Simulation summary

At the r²SCAN+rVV10 level, Rb2NbSe3 (P-1) shows an average QTAIM atomic volume of Rb of 29.8 Å3, an average QTAIM atomic volume of Nb of 17.0 Å3 and an average QTAIM atomic volume of Se of 43.8 Å3.
At the DFT (r2SCAN) level, Sr4ZnRe2O12 (R-3m) shows a pressure coefficient of the band gap dE_g/dP of 4.0 meV/GPa, a computed band-gap deformation potential dE_g/d ln V of -0.49 eV, a computed volume deformation potential of the minimum direct band gap of -0.41 eV and a bulk modulus (K) of 121 GPa.
According to DFT-PBEsol, ZnTe (zinc telluride) has a compressional wave velocity v<sub>p</sub> of 3.79 km/s, a transverse speed of sound of 2.05 km/s and a Debye temperature (Θ<sub>D</sub>) of 222 K. As measured, ZnTe (F-43m) has a longitudinal speed of sound of 3.8 km/s (298 K) and a Debye temperature of 230 K (calorimetric, low-temperature heat capacity).
At the DFT (r2SCAN) level, K<sub>3</sub>H<sub>2</sub>F (Immm, orthorhombic) shows a harmonic mean of the directional hole effective masses of 1.847 mₑ.